Simulation summary

## Ge2K2O7Pb2 in No. 147
r2SCAN, harmonic results
ratio of the lowest phonon gap's upper edge to its lower (1 if there is no gap) by r2SCAN: 1.33
zero-point energy by r2SCAN: 55.9 meV per atom
vibrational entropy at 298 K by r2SCAN: 372 J/(mol K)

## non-crystalline Ir39Ni52Ta9
DFT-r2SCAN results
remark: a learned potential made the glass; some cells are partly ordered
vibrational entropy at 300 K: 4.17 k_B per atom
zero-point energy: 30.7 meV/atom

## Sr5Pd2Ge in I4/mcm
DFT-r2SCAN results
energy above hull: 33 meV/atom
cohesive energy: 3.18 eV/atom
states at Fermi level: 0.55 per eV per atom
unenhanced Sommerfeld coefficient: 10.40 mJ/(mol K²)
density: 4.74 g/cm³

## HfNb2Ta2 in No. 166
DFT-r2SCAN results
energy above hull: 47 meV/atom
cohesive energy: 6.99 eV/atom
states at Fermi level: 1.36 per eV per atom
unenhanced Sommerfeld coefficient: 16.00 mJ/(mol K²)
density: 12.87 g/cm³
formation energy with spin-orbit coupling: 0.037 eV/atom

## Ca2IrNi3P4 in P-4m2
PBEsol+DMFT results
electronic heat capacity coefficient γ: 15.78 mJ/(mol K²)

## BaCuRh2 in No. 166
DFT-r2SCAN results
energy above hull: 13 meV/atom
cohesive energy: 4.34 eV/atom
states at Fermi level: 0.90 per eV per atom
unenhanced Sommerfeld coefficient: 8.52 mJ/(mol K²)
density: 7.44 g/cm³

## AuIn3La6 in No. 58
DFT-r2SCAN results
energy above hull: 84 meV/atom
cohesive energy: 3.95 eV/atom
states at Fermi level: 0.63 per eV per atom
unenhanced Sommerfeld coefficient: 14.9 mJ/(mol K²)
density: 7.02 g/cm³
formation energy with spin-orbit coupling: -0.546 eV/atom

## Ti4PdIn5 in P4/mmm
DFT-r2SCAN results
energy above hull: 22 meV/atom
cohesive energy: 3.80 eV/atom
states at Fermi level: 0.54 per eV per atom
unenhanced Sommerfeld coefficient: 12.8 mJ/(mol K²)
density: 7.68 g/cm³

## IrLaSi in No. 198
Eliashberg theory (on r2SCAN's linear response, with PBEsol's spin-orbit correction) results
Sommerfeld coefficient γ in r2SCAN, with any correction for spin-orbit coupling: 3.16 mJ/(mol K²)
superconducting temperature by anisotropic Eliashberg theory in r2SCAN, with any correction for spin-orbit coupling: 0.0 K
electron-phonon coupling λ: 0.36
superconducting temperature by isotropic Eliashberg theory: 0.0 K
product of λ and the phonons' mean square energy in r2SCAN, with any correction for spin-orbit coupling: 129 meV²
logarithmic mean energy of the phonons that couple in r2SCAN, with any correction for spin-orbit coupling: 11.5 meV
experiment: Sommerfeld coefficient = 2.799 mJ/(mol K²) (at a low temperature, from the heat capacity, on a polycrystal), superconducting temperature = 2.3 K (IrLaSi (ZrOS) type)

## Pd4SiGe in Imma
PBEsol+DMFT results
electronic heat capacity coefficient γ: 1.980 mJ/(mol K²)

## Cu3Ga2Y2 in No. 12
DFT-r2SCAN results
energy above hull: 63 meV/atom
cohesive energy: 4.10 eV/atom
states at Fermi level: 0.47 per eV per atom
unenhanced Sommerfeld coefficient: 7.70 mJ/(mol K²)
density: 6.76 g/cm³

## Ge2MnZr6 in No. 189
DFT-r2SCAN results
energy above hull: 65 meV/atom
cohesive energy: 5.52 eV/atom
states at Fermi level: 0.87 per eV per atom
unenhanced Sommerfeld coefficient: 18.54 mJ/(mol K²)
density: 6.84 g/cm³

## Sr2PdIn3 in P63/mmc
DFT-r2SCAN results
energy above hull: 68 meV/atom
cohesive energy: 3.08 eV/atom
states at Fermi level: 0.43 per eV per atom
unenhanced Sommerfeld coefficient: 6.12 mJ/(mol K²)
density: 6.64 g/cm³

## AgCu4Ge3Sr2 in No. 115
DFT-r2SCAN results
energy above hull: 63 meV/atom
cohesive energy: 3.67 eV/atom
states at Fermi level: 0.36 per eV per atom
unenhanced Sommerfeld coefficient: 8.6 mJ/(mol K²)
density: 6.69 g/cm³

## Mn4Ti5 in No. 139, double counting: fixed, bands: pbesol, kelvin: 600
PBEsol+DMFT at 600 K with a fixed double counting results
magnetic ions' share of the states at the poorer edge of the gap by DMFT, taken as 0 if there is no gap or a wide band sets it: 0.00 %
electronic heat capacity coefficient by DMFT: 30.6 mJ/(mol K²)

## Mn2Te2S in R-3m
r2SCAN+rVV10 results
energy above hull: 94 meV/atom
cohesive energy: 3.60 eV/atom
states at Fermi level: 0.32 per eV per atom
unenhanced Sommerfeld coefficient: 3.75 mJ/(mol K²)
density: 5.69 g/cm³
formation energy with spin-orbit coupling: -0.592 eV/atom

## IrRhY2 in No. 225
DFT-r2SCAN results
energy above hull: 0.0 meV/atom
cohesive energy: 6.09 eV/atom
states at Fermi level: 0.35 per eV per atom
unenhanced Sommerfeld coefficient: 3.28 mJ/(mol K²)
density: 9.86 g/cm³
formation energy with spin-orbit coupling: -0.877 eV/atom

## palladium(II) sulfate (PdSO4) in No. 15
PET-OMAD-S (machine-learned potential) results
lowest optical phonon at the zone centre (negative if imaginary): 103.1 cm⁻¹
mean linear thermal expansion coefficient at 300 K: 4.508 10⁻⁶/K
mean Grüneisen parameter at 300 K: 0.192
heat capacity at constant pressure at 300 K: 98.88 J/(mol K)
entropy at 298.15 K: 107.70 J/(mol K)

## Cu4Ge3SiSr2 in No. 115
DFT-r2SCAN results
energy above hull: 74 meV/atom
cohesive energy: 3.89 eV/atom
states at Fermi level: 0.38 per eV per atom
unenhanced Sommerfeld coefficient: 8.9 mJ/(mol K²)
density: 6.20 g/cm³

## 2H-molybdenum diselenide (MoSe2) in No. 194
r2SCAN+rVV10 results
isochoric heat capacity (50 K): 14.1 J/(mol K)
isochoric heat capacity (100 K): 39.3 J/(mol K)
isochoric heat capacity (200 K): 61.8 J/(mol K)
isochoric heat capacity (298 K): 68.4 J/(mol K)
isochoric heat capacity (600 K): 73.2 J/(mol K)
isochoric heat capacity (1000 K): 74.1 J/(mol K)
experiment: heat capacity = 70.6 J/(mol K) (298.15 K)

## MnS2Sc2Se2 in No. 8
DFT-r2SCAN results
isochoric heat capacity (50 K): 40.6 J/(mol K)
isochoric heat capacity (100 K): 101.5 J/(mol K)
isochoric heat capacity (200 K): 148.4 J/(mol K)
isochoric heat capacity (298 K): 161.7 J/(mol K)
isochoric heat capacity (600 K): 171.5 J/(mol K)
isochoric heat capacity (1000 K): 173.6 J/(mol K)

## ordered W0.25Mo0.75 in No. 223
DFT-r2SCAN results
energy above hull: 105 meV/atom
cohesive energy: 6.11 eV/atom
states at Fermi level: 0.45 per eV per atom
unenhanced Sommerfeld coefficient: 1.06 mJ/(mol K²)
density: 12.28 g/cm³
formation energy with spin-orbit coupling: 0.103 eV/atom

## Sb39Se40Te21 glass
r2SCAN+rVV10 results
remark: a learned potential made the glass
vibrational entropy at 300 K: 5.66 k_B per atom
zero-point energy: 19.8 meV/atom

## Ba12Pd5Ag in C2/m
r2SCAN+rVV10 results
energy above hull: 15 meV/atom
cohesive energy: 3.26 eV/atom
states at Fermi level: 0.60 per eV per atom
unenhanced Sommerfeld coefficient: 25.6 mJ/(mol K²)
density: 4.60 g/cm³

## Bi7F11O5 in No. 5
DFT-r2SCAN results
isochoric heat capacity (50 K): 147 J/(mol K)
isochoric heat capacity (100 K): 301 J/(mol K)
isochoric heat capacity (200 K): 448 J/(mol K)
isochoric heat capacity (298 K): 506 J/(mol K)
isochoric heat capacity (600 K): 554 J/(mol K)
isochoric heat capacity (1000 K): 566 J/(mol K)

## CdGa2LiPt2 in No. 164
DFT-r2SCAN results
energy above hull: 10 meV/atom
cohesive energy: 3.91 eV/atom
states at Fermi level: 0.27 per eV per atom
unenhanced Sommerfeld coefficient: 3.90 mJ/(mol K²)
density: 11.44 g/cm³
formation energy with spin-orbit coupling: -0.599 eV/atom

## Al23Ni6Y4 in No. 12
DFT-r2SCAN results
energy above hull: 4 meV/atom
cohesive energy: 4.39 eV/atom
states at Fermi level: 0.25 per eV per atom
unenhanced Sommerfeld coefficient: 19.5 mJ/(mol K²)
density: 4.12 g/cm³

## MgLa2CoCu in P4/mmm
PBEsol+DMFT results
electronic heat capacity coefficient γ: 7.580 mJ/(mol K²)

## PtRh6Sn in No. 12
DFT-r2SCAN results
energy above hull: 40 meV/atom
cohesive energy: 5.33 eV/atom
states at Fermi level: 1.39 per eV per atom
unenhanced Sommerfeld coefficient: 26.16 mJ/(mol K²)
density: 13.24 g/cm³
formation energy with spin-orbit coupling: -0.129 eV/atom

## Zr3Ti2Sb3 in P63/mcm
DFT-r2SCAN results
energy above hull: 35 meV/atom
cohesive energy: 4.97 eV/atom
states at Fermi level: 0.94 per eV per atom
unenhanced Sommerfeld coefficient: 17.76 mJ/(mol K²)
density: 7.33 g/cm³
formation energy with spin-orbit coupling: -0.715 eV/atom

## As2HfMn2 in No. 139, -0.5% biaxial strain parallel to (110)
PBEsol+DMFT results
electronic heat capacity coefficient γ: 13.385 mJ/(mol K²)

## Pd3Si3Zr in No. 63
DFT-r2SCAN results
energy above hull: 6 meV/atom
cohesive energy: 5.30 eV/atom
states at Fermi level: 0.26 per eV per atom
unenhanced Sommerfeld coefficient: 4.20 mJ/(mol K²)
density: 7.79 g/cm³